Formula; Symmetry; System; Theory; Remark; Result; measured
Zr6WSb2; P-62m; -; DFT (PBEsol); -; calculated VBM–CBM gap 0.00 eV; -
Ti2CO; R-3m; on the lattice of Ti2CN; DFT (PBEsol); -; "density of states N(E) averaged over approximately E_F ± 0.2 eV 0.398 states/eV per atom; mean Fermi velocity ⟨v_F⟩ 5.116 10⁵ m/s; ħω_p (directional average) 6.038 eV; basal-plane Drude plasma energy ħω_p 6.835 eV; Drude ħω_p (c-axis component) 3.993 eV; direction-averaged ρλ 8.379 10⁻¹⁶ Ω m²"; -
B32 NaIn; -; -; DFT (PBEsol); -; electronic mean free path ℓ at 300 K 11.89 nm; -
MnVN2; P4/mmm; -; r2SCAN meta-GGA; -; "largest local moment 3.25 Bohr magnetons; μ_0M_s 0.00 T; unsigned degree of spin polarisation at E_F 0.0 %; min(E_non-FM) − E_FM -120.6 meV per magnetic atom"; -
BaZnF4; Cmc21; -; HSE06 hybrid DFT; -; ΔH_f -3.28 eV atom⁻¹; -
PtS; P42/mmc; under 6 GPa pressure; DFT (PBEsol); -; "unit-cell edge length a 3.402 Å; lattice parameter c 6.073 Å; calculated density 10.73 g/cc; average nearest-neighbour interatomic distance 2.280 Å; shortest Pt–neighbor distance in the first coordination shell 2.280 Å; maximum first-shell Pt–neighbour separation r_max 2.280 Å"; "PtS (P42/mmc) at ambient pressure: density = 10.04 g/cm³ (298 K); PtS (tetragonal, B17, P42/mmc) at ambient pressure: a = 3.469, c = 6.109 Å"
Sr2Pb2Ti3O10; Fmm2; -; HSE06 hybrid DFT; -; calculated VBM–CBM gap 3.16 eV; -
Ca3BN3; P4/mmm; (001) biaxial strain, ε_∥ = -3.6%, ε_⊥ = 0; SevenNet-l3i5 (machine-learned potential); -; frequency of the lowest Γ-point optical mode (negative values denote imaginary frequencies) 98.36 cm⁻¹; -
Ca4FeO5; R-3m; -; r²SCAN+U+rVV10; -; calculated density 3.84 g/cc; -
MoO2(TeO3); P21; -; r²SCAN+rVV10; -; volume per atom 14.0 Å³ per atom; -
TiNb3; P4/mmm; same cell size and shape as TiW3; DFT (PBE); -; "density of states N(E) averaged over approximately E_F ± 0.2 eV 1.533 states/eV per atom; mean Fermi velocity ⟨v_F⟩ 4.221 10⁵ m/s"; -
AlB3O6; P63/mmc; -; DFT (PBE); -; ΔH_f -2.50 eV atom⁻¹; -
VCrNi4; Pmmm; -; r2SCAN meta-GGA; -; "largest local moment 2.41 Bohr magnetons; μ_0M_s 0.00 T; unsigned degree of spin polarisation at E_F 0.0 %; min(E_non-FM) − E_FM -250 meV per magnetic atom"; -
hexagonal perovskite BaNiO3; -; neutral oxygen vacancy (VO), O-rich regime; r2SCAN meta-GGA; -; energy of formation 2.17 eV; -
Cs2Si2S5; R3; -; HSE06 hybrid DFT; -; calculated direct band gap 4.44 eV; -
TiVF6; Fm-3m; -; PBE0; -; volume per atom 15.1 Å³ per atom; -
CaF2; Pnma; -; HSE06 hybrid DFT; -; calculated VBM–CBM gap 10.02 eV; CaF2 (Fm-3m): band gap = 11.8 eV (indirect)
K2PtIrTe4; P-3m1; -; r2SCAN meta-GGA; -; "calculated density 7.05 g/cc; crystal binding energy relative to isolated atoms 3.58 eV atom⁻¹; Fermi-level density of states 0.40 per eV per atom"; -
MgO; Fm-3m; under biaxial strain of -0.5% in the (001) plane; rigid-ion Morse (force field); -; volume per atom 9.5 Å³ per atom; unstrained MgO (Fm-3m): volume = 9.35 Å³/atom (300 K, diffraction)
AlC2N3; Ama2; -; rev-vdW-DF2; -; "calculated density 2.22 g/cc; Fermi-level density of states 0.01 per eV per atom"; -
ordered Rb0.75K0.25Cl; Pm-3m; -; DFT (PBEsol); doubtful; hole effective mass m_h* harmonically averaged over directions 1.601 m_0; -
Nowotny–Juza LiZnN; -; under 10 GPa pressure; DFT (PBEsol); -; "frequency of the lowest Γ-point optical mode (negative values denote imaginary frequencies) 388.2 cm⁻¹; lattice thermal conductivity (κ_xx + κ_yy + κ_zz)/3 at 300 K 22.81 W/(m·K); average κ_L at 300 K (isotopically pure) 29.54 W/(m·K)"; -
TaRuNiAl; P4mm; -; DFT (PBEsol); -; incompressibility 211 GPa; -
K4OBr2; C2/m; -; HSE06 hybrid DFT; -; calculated direct band gap 2.95 eV; -
Ba2CdAs2; Ibam; temperature: 300; Boltzmann equation in PET-MAD, on a structure that the potential relaxed and DFT didn't; -; "κ_C/(κ_P + κ_C) at 300 K (phonon BTE, ML potential) 18 %; MLIP-BTE ratio of four-phonon to total scattering for heat-conducting modes at T = 300 K 9 %; cutoff MFP giving half of the total lattice thermal conductivity at 300 K by the BTE with a machine-learned force field 10.4 nm"; -
VZn; P4/mmm; -; r2SCAN meta-GGA; -; "calculated density 6.71 g/cc; crystal binding energy relative to isolated atoms 3.06 eV atom⁻¹; Fermi-level density of states 0.44 per eV per atom"; -
KTlCl2; P4/nmm; -; optB86b-vdW; -; magnetic moment per atom 0.00 μB/atom; -
ScTiPt2; Fm-3m; compare: mixture; RPBE; -; "GGA-RPBE atomic volume 17.41 Å³ per atom; formation energy computed using the RPBE functional -0.958 eV atom⁻¹"; -
DyNi2Si2; I4/mmm; -; DFT (PBE); -; incompressibility 138 GPa; -
TbCoN2; P4/mmm; -; r2SCAN meta-GGA; -; volume per atom 11.6 Å³ per atom; -
GaSiSe; R-3m; -; HSE06+D3; -; "calculated direct band gap 1.58 eV; calculated density 4.37 g/cc; energy above the convex hull of competing phases 5 meV/atom"; -
PoCl4; I41/amd; -; r²SCAN+rVV10; -; calculated direct band gap 2.04 eV; -